Computed values

We ran HSE12s on SnSr₃Se (#221) and found that its volume is 38.9 Å³/atom.
We ran r²SCAN on Au₅IrMg₆ (#65) and found that its unscreened plasma energy of free electrons is 6.78 eV, its least unscreened plasma energy over polarisations is 6.31 eV, its lowest plasmon is 14.80 eV, its plasmonic quality −ε1/ε2 at 633 nm is 1.2, its sunlight absorbed by an opaque piece is 21 % and its daylight through a 10 nm film is 24 %.
We ran r²SCAN on WPtCuO₆ (#7) (absolute temperature 300 K) and found that its lattice thermal conductivity is 8.0 W/(m K), its isotopically pure lattice thermal conductivity is 8.1 W/(m K), its lattice thermal conductivity in 100 nm grains is 5.1 W/(m K), its lattice thermal diffusivity is 2.8 mm²/s, its isochoric heat capacity is 2.83 MJ/(m³ K) and its heat capacity weighted anharmonic linewidth percent of frequency is 1.4.
When AuCs₄I₃ (#65) is calculated with r2SCAN+rVV10, the electrons per atom (filled shells, Cs 5p) is 6.0, the band centre from the valence band top (filled shells, Cs 5p) is -7.33 eV, the electrons per atom (filled shells, Au 5d) is 10, the band centre from the valence band top (filled shells, Au 5d) is -0.95 eV, the electrons per atom (filled shells, I 5p) is 5.7 and the band centre from the valence band top (filled shells, I 5p) is -0.85 eV.
We ran r2SCAN+rVV10 on Cd2SnSiAs4 (I-4) (at 300 K) and found that its frequency below which heat is carried (50%) is 28 cm-1 and its frequency below which heat is carried (90%) is 76 cm-1.
We ran r2SCAN+rVV10 on BiSrSe₃ (#19) and found that its energy above hull is 0.0 meV/atom, its cohesive energy is 3.71 eV/atom, its density is 6.32 g/cm³ and its formation energy with spin-orbit coupling is -1.142 eV/atom.
When amorphous Si–K–Mg–O (22.6 at.% Si, 9.4 at.% K, 9 at.% Mg and 58.9 at.% O) is calculated with r2SCAN+rVV10 (remark: a learned potential made the glass; this method failed its lab check; its conductivities tend to be low), the Allen-Feldman thermal conductivity at 300 K is 0.739 W/(m K) and the thermal diffusivity at 300 K is 0.398 mm²/s.
When YCrO4 (I41/amd) is calculated with PBE+D3 (remark: D3 may have made this false), the lattice constant a is 7.136 Å and the lattice constant c is 6.367 Å. Experimentally, it has a = 7.089, c = 6.281 Å (zircon, 300 K, powder XRD).